Computed values

alpha-beryllium chloride by r2SCAN+D3(BJ) → mean atomic volume 22 Å³/atom; vs experiment: volume = 22.58 Å³/atom (diffraction)
Mg23 N3 Sb3 [P4mm] by r²SCAN → computed band gap 0.0 eV
Cl2 S2 Sm1 Y1 [Pmm2] by r2SCAN+rVV10 (remark: 4f levels left out) → E_above_hull 47 meV atom⁻¹, calculated density 3.83 g/cm³
antifluorite dimagnesium carbide by r²SCAN (remark: without LO-TO splitting) → highest optical phonon frequency at Γ 415 cm-1
SrZn4 [I4/mmm], (101) surface by r²SCAN → specific surface energy 1.0 J/m^2
O12 P4 Rb1 Y1 [P21/c] by r²SCAN → Rb 4p orbital occupancy per atom 6.0, occupied Rb 4p band centre relative to the VBM -8.05 eV, Y 4d orbital occupancy per atom 1.1, occupied Y 4d band centre relative to the VBM -3.39 eV, P 3p orbital occupancy per atom 1.1, occupied P 3p band centre relative to the VBM -5.41 eV
Nb5Cr intermetallic [Cmmm], -3.6% (010) biaxial strain, out-of-plane dimension fixed by HSE → computed band gap 0.0 eV
gallium trifluoride (GaF3) [Cmcm], neutral V_F (site 4 of 4), 24-atom supercell, Ga-rich conditions by HSE → defect formation enthalpy ΔH_f 2.0 eV
BiCrS2 [P2/c] by r²SCAN → shortest Cr–S distance 2.40 angstrom, shortest Bi–S distance 2.81 angstrom
P63/mmc Ti3Al(0001) on Cmcm Ta3N5(110) by r2SCAN+rVV10 (remark: this method failed a lab check: work of separation) → work of interfacial separation 3.34 J/m^2
potassium fluorozirconate (K2ZrF6) [C2/c] by r²SCAN → band-gap shift per unit pressure 11.3 meV/GPa, computed band gap volume deformation potential -0.52 eV, computed direct band gap deformation potential ∂E_g,dir/∂ln V -0.55 eV, B 46.3 GPa
SrPd3Pt2 [P6/mmm] by r²SCAN → Re ε_r at 633 nm wavelength -7.3, dielectric loss factor ε″ at 633 nm wavelength 19